According to PBEsol, Sc3TiCu4 [P4/mmm, tetragonal] has a lowest optical phonon frequency at Γ (imaginary shown as negative) of 72.79 1/cm.
According to r²SCAN, Lu2OS2 [P21/c, monoclinic] has a minimum distance from Lu to its nearest neighbors of 2.203 Å and a longest Lu bond length in the first coordination shell of 2.244 Å.
At the r²SCAN+rVV10 level, La4BiAsTe2 [P2/m, monoclinic] shows a reflectance at a wavelength of 450 nm of 32 %, a reflectance at a wavelength of 550 nm of 30 %, a reflectance at a wavelength of 633 nm of 28 % and a reflectance at a wavelength of 650 nm of 27 %.
At the r²SCAN level, Y2Pd3Ga5 [Ibam] shows a reflectance at a wavelength of 450 nm of 43 %, a reflectance at a wavelength of 550 nm of 47 %, a reflectance at a wavelength of 633 nm of 56 % and a reflectance at a wavelength of 650 nm of 56 %.
At the r²SCAN+rVV10 level, BaLaAsO [Pmc21, orthorhombic] shows an E above hull of 129 meV per atom, an atomisation energy per atom of 5.40 eV per atom and a calculated density of 5.16 g/cm³.
At the mBEEF level, CsRb2RhO4 [I-4m2, tetragonal] shows a net spin moment of 0.2 Bohr magnetons per atom.
At the r²SCAN level, V_Sn× in Heusler Pd2HfSn (Sn-rich conditions) shows an unrelaxed defect formation energy of 2.58 eV and a total magnetic moment change ΔM of 0.0 Bohr magnetons.
According to HSE06, Na6CaBr8 [Fm-3m, cubic] has a mean atomic volume of 29 Å3/atom.
At the r²SCAN-L level, Ta2VFe3 [R-3m, rhombohedral] (remark: doubtful) shows a net spin moment of 0.7 Bohr magnetons per atom.
According to r²SCAN+U, Sr3AcMn2O8 [Amm2, orthorhombic] has a Fermi-level DOS including spin-orbit effects of 0.05 per eV per atom.
At the r²SCAN level, ErCoSn [Pnma, orthorhombic] (remark: 4f levels left out) shows a theoretical E_g of 0.0 eV.
According to r²SCAN, CoZn8 [I4/mmm, tetragonal] has an electronic density of states at the Fermi level N(E_F) of 0.24 per eV per atom.
At the r²SCAN level, Er3FeGe3 [Cmcm, orthorhombic] shows a plasma frequency ω_p of 2.20 eV, a root-mean-square Fermi velocity of 2.69 ×10⁵ m/s, a ρλ of 29.0 ×10⁻¹⁶ Ω m², a lowest free-carrier plasma energy of 1.87 eV, a plasma frequency along the direction where it is highest of 2.56 eV and a product of resistivity and electron mean free path along the most favourable axis of 21.6 ×10⁻¹⁶ Ω m².
As measured, C2H3CuN4S (P21/c) has a volume of 10.87 Å³/atom (293 K, diffraction). According to r²SCAN+rVV10, C2H3CuN4S [P21/c, monoclinic] has a mean atomic volume of 10 Å3/atom.
According to HSE06 with spin–orbit coupling, holes in the valence band of Bi2Te2O7 [C2/m, monoclinic] has a max. power factor/τ (T = 300 K) of 14 ×10¹⁰ W/(m K² s), a max. power factor/τ (T = 600 K) of 24 ×10¹⁰ W/(m K² s) and a max. power factor/τ (T = 900 K) of 30 ×10¹⁰ W/(m K² s).
At the r²SCAN level, a nearest-neighbor La_Ca–F_i pair in cubic CaF2 (remark: the host may rearrange around La_Ca–F_i(-1); the host may rearrange around La_Ca–F_i(-2)) shows a double acceptor level (−/2−) above E_v of 8.22 eV.
Experiment gives EuOs4Sb12 (Im-3) a = 9.325 Å (single crystal, 296 K, single-crystal X-ray diffraction). According to HSE06+D3, skutterudite EuOs4Sb12 has a unit-cell parameter a of 9.185 Å.
According to r²SCAN, Sr2MgSbO6 [Fm-3m, cubic] has a formation energy per atom of -2.5 eV per atom.
At the rev-vdW-DF2 level, In4As3N [Pm-3m] shows a mean atomic volume of 21 Å3/atom.
According to r²SCAN+rVV10 with HSE06 band edges, O on Bi's site in Sr3BiN [Pm-3m] (in the growth that favours it most) has an energy of defect formation with the Fermi level at the gap centre of 2.54 eV.
According to r²SCAN shifted to the HSE06 gap, Ag2PdP2O7 [C2/c] has a threshold energy for direct absorption of 1 per micrometer of 3.34 eV, a theoretical absorption edge offset above E_g of 0.20 eV, a threshold energy for direct absorption of 10 per micrometer of 3.73 eV, a direct absorption coefficient at 589 nm of 0.00 per μm and an ideal solar cell efficiency for a 0.5 μm thick absorber with direct absorption only of 1.9 %.
At the r²SCAN+rVV10 level, C8H8INO4S [P-1, triclinic] shows an electron effective mass of 7.90 m_0.
According to PBEsol, ZrScCu4Ag6 [Pmn21] (2 + 2 superlattice) has a formation energy per atom of -0.1 eV per atom.
Measurements on Ni2P2O7 (P21/c) find a volume of 10.42 Å³/atom (diffraction). According to PBEsol, σ-Ni2P2O7 [P21/c, monoclinic] (remark: not the ground state) has a mean atomic volume of 10 Å3/atom.